Simulation summary

| Compound | Space group | Method | Entropy of lattice vibrations at 50 K [J/(mol K)] | Entropy of lattice vibrations at 100 K [J/(mol K)] | Entropy of lattice vibrations at 200 K [J/(mol K)] | Entropy of lattice vibrations at 298 K [J/(mol K)] | Entropy of lattice vibrations at 600 K [J/(mol K)] | Entropy of lattice vibrations at 1000 K [J/(mol K)] | lab value |
|---|---|---|---|---|---|---|---|---|---|
| lead sesquioxide (Pb2O3) | #148 | r2SCAN+rVV10 | 21.5 | 52.5 | 105.0 | 144.5 | 224.5 | 286.5 | Pb2O3 (monoclinic, P21/c): standard entropy 152 J/(mol K) (298 K) |
| ordered Ga₀.₅Al₀.₅Sb | #115 | r2SCAN+rVV10 | 10.2 | 26.4 | 52.2 | 70.0 | 103.6 | 128.8 | - |
| ZnBa₂Si₂S₇ | #15 | r2SCAN+rVV10 | 44 | 126 | 260 | 359 | 553 | 702 | - |
| RbZn(SO4)Cl | P21/c | DFT (r2SCAN) | 36.8 | 88.8 | 163.2 | 217.6 | 332.0 | 426.4 | - |
| Mn₆SbO₁₂ | #148 | r2SCAN+U | 15 | 70 | 213 | 342 | 627 | 859 | - |
| beta-gallium oxyhydroxide (GaO(OH)) | - | DFT (r2SCAN) | 1.6 | 8.8 | 29.6 | 50.0 | 98.0 | 140.4 | GaO(OH) (Pnma): standard entropy 51.6 J/(mol K) (298.15 K, low-temperature heat capacity calorimetry) |
| Al₂Fe | #70 | DFT (r2SCAN) | 1.8 | 12.3 | 40.5 | 63.9 | 111.9 | 149.1 | - |
| CdAg₂GeTe₂Se₂ | #42 | r2SCAN+rVV10 | 84.0 | 171.2 | 290.4 | 365.6 | 502.4 | 604.0 | - |
| BeZn₃Se₄ | #215 | DFT (r2SCAN) | 28.8 | 88.8 | 188.8 | 258.4 | 392.0 | 492.0 | - |
| Gd2VO4(AsO4) | I-4m2 | DFT (r2SCAN) | 17 | 64 | 164 | 245 | 420 | 564 | - |
| ZnCa₃ON₂ | #123 | DFT (r2SCAN) | 7.0 | 35.0 | 100.8 | 154.7 | 264.6 | 351.4 | - |
| GdO₂H₂Cl | #11 | DFT (r2SCAN) | 9.6 | 32.4 | 77.4 | 114.0 | 193.2 | 258.6 | - |
| HfSnSe4 | C2/m | r2SCAN+rVV10 | 40.2 | 100.2 | 187.8 | 244.2 | 346.8 | 422.4 | - |
| iron tetraphosphide (FeP4) | #20 | DFT (r2SCAN) | 1.5 | 12.0 | 50.0 | 85.5 | 163.0 | 224.0 | - |
| V₂Lu₂O₇ | #1 | r2SCAN+U | 19 | 62 | 152 | 228 | 393 | 526 | - |
| K₂SnN₆H₁₂ | #148 | DFT (r2SCAN) | 34 | 97 | 216 | 317 | 542 | 739 | - |